Measured properties

compound, source, unit cell volume
"C (graphite 3R, R-3m, hexagonal axes, 6 atoms per cell)", experimental, "52.57 Å³, or 8.76 Å³ per atom"
"Ba2TiSi2O8 (fresnoite, P4bm, 26 atoms per cell, ceramic, 298 K, Rietveld powder XRD)", experimental, "380.9 Å³, or 14.65 Å³ per atom"
"NH4ReO4 (scheelite, I41/a, Z = 4)", experimental, "446.1 Å³, or 11.15 Å³ per atom"
"PrAl2Si2 (P-3m1, 5 atoms per cell, X-ray powder diffraction)", experimental, "105 Å³, or 21.00 Å³ per atom"
"MnV2HPb2O9 (P21/m, Z = 2, 293 K, diffraction)", experimental, "387.3 Å³, or 12.91 Å³ per atom"
"Rh2MnPb (L21, Fm-3m, 16 atoms per cell, 298 K)", experimental, "253.9 Å³, or 15.87 Å³ per atom"
"CaTi4Cu3O12 (Im-3, 40 atoms per cell, diffraction)", experimental, "400.3 Å³, or 10.01 Å³ per atom"
"TbCdF6 (P42/m, 16 atoms per cell, 293 K, diffraction)", experimental, "207.1 Å³, or 12.94 Å³ per atom"
"K2Si6GeO15 (Cc, 96 atoms per cell, diffraction)", experimental, "1276 Å³, or 13.29 Å³ per atom"
"LiVSe2 (P-3m1, 4 atoms per cell)", experimental, "70.71 Å³, or 17.68 Å³ per atom"
"Ni3Ge (Pm-3m, 4 atoms per cell)", experimental, "45.58 Å³, or 11.39 Å³ per atom"
"Ir3Fe (chengdeite, Pm-3m, 4 atoms per cell)", experimental, "54.53 Å³, or 13.63 Å³ per atom"
"TlCu4Se3 (P4/mmm, 8 atoms per cell)", experimental, "155.4 Å³, or 19.42 Å³ per atom"
"InYb (CsCl type, Pm-3m, 2 atoms per cell, 298 K)", experimental, "55.47 Å³, or 27.74 Å³ per atom"
"Zr4Pt2N (eta (filled Ti2Ni type), Fd-3m, 112 atoms per cell)", experimental, "1920 Å³, or 17.15 Å³ per atom"
"CsVCl3 (P63/mmc, Z = 2, diffraction)", experimental, "267.9 Å³, or 26.79 Å³ per atom"